Computed values

Calculations on monoclinic Cu2Ag3Zn7 [P2/m, No. 10] with r2SCAN yield a states at the Fermi level of 0.21 per eV per atom.
Calculations on hexagonal Sc2GeTe [P6_3/mmc, No. 194] (+1.2% strain applied along the [11-20] axis) with r2SCAN yield a lattice constant a of 4.023 Å, a lattice constant c of 13.34 Å, a density of 5.117 g/cm³, a mean distance to the nearest neighbour of 2.797 Å, a shortest distance from Sc to its first shell of neighbours of 2.730 Å and a longest distance from Sc to its first shell of neighbours of 3.010 Å.
With r2SCAN, we obtain for the (101) surface of tetragonal sodium thiophosphate (terminated by half a layer of Na over Na, from the bulk band edges) a surface ionization energy of 4.47 eV.
Calculations on interfacial Ga_Si in the C49-TiSi2(010)/Si(001) contact (2D concentration of 1.69×10¹⁴ atoms per cm²) with r2SCAN (remark: a nearly equal site gives another shift; an idealized interface; this method failed its lab check) yield an electron barrier of 0.57 eV and a hole barrier of 0.21 eV.
Calculations on conduction electrons in triclinic ZnS2O7 (zinc disulfate) [P-1, No. 2] with HSE06 + SOC yield a Seebeck coefficient at 300 K (doping 1e+18 per cm³) of -415 μV/K, a Seebeck coefficient at 300 K (doping 1e+19 per cm³) of -224 μV/K and a Seebeck coefficient at 300 K (doping 1e+20 per cm³) of -74 μV/K.
With r2SCAN, we obtain for orthorhombic Ca2Mg3Cu2 [Cmmm, No. 65] a shear modulus of 18.6 GPa, a Young's modulus of 47.9 GPa, a Poisson ratio of 0.29, a density of 2.84 g/cm³, a hydrostatic bulk modulus of 37.5 GPa and a universal anisotropy index of 1.7.
With MACE-MPA-0 (machine-learned potential), we obtain for cubic MnCuZn6 [Fm-3m, No. 225] (remark: not the ground state) a longitudinal speed of sound in a polycrystal of 4.249 km/s, a transverse speed of sound in a polycrystal of 2.181 km/s and an elastic Debye temperature of 302.4 K.
Calculations on orthorhombic Ba4PdAu3 [Pmm2, No. 25] with r2SCAN yield a permittivity at 633 nm (ε1) of -1.1 and a permittivity at 633 nm (ε2) of 8.7.
Calculations on BaPtCuAl [R3m] with r2SCAN yield an electrons per atom (filled shells, Al 3p) of 2.6 and a band centre from the Fermi level (filled shells, Al 3p) of -2.98 eV.
With r2SCAN+U, we obtain for NiPtGeO6 [P-31c] (at 600 K) (remark: metallic, and in good metals electrons carry most of the heat; the lattice part leaves out scattering by electrons, so may be too high) a lattice thermal conductivity of 5.6 W/(m K), an isotopically pure lattice thermal conductivity of 5.7 W/(m K), a lattice thermal conductivity in 100 nm grains of 4.1 W/(m K), a lattice thermal diffusivity of 1.5 mm²/s, an isochoric heat capacity of 3.71 MJ/(m³ K) and a heat capacity weighted anharmonic linewidth percent of frequency of 2.6.
With r2SCAN, we obtain for chalcopyrite CuAlS2 [I-42d] a mean static permittivity of 7.9, a mean polar phonon of 54 meV and a mean phonon of 31 meV. As measured, CuAlS2 (I-42d) has a static permittivity of 7.
Calculations on monoclinic SrWF5 [C2/c, No. 15] with r2SCAN+U yield a highest phonon frequency of 588 cm-1, a highest longitudinal phonon frequency at gamma of 587 cm-1, a mean phonon frequency of 233 cm-1, a Debye temperature of the mean phonon frequency of 448 K, a widest phonon gap of 65 cm-1 and a zero point energy of 43.4 meV/atom.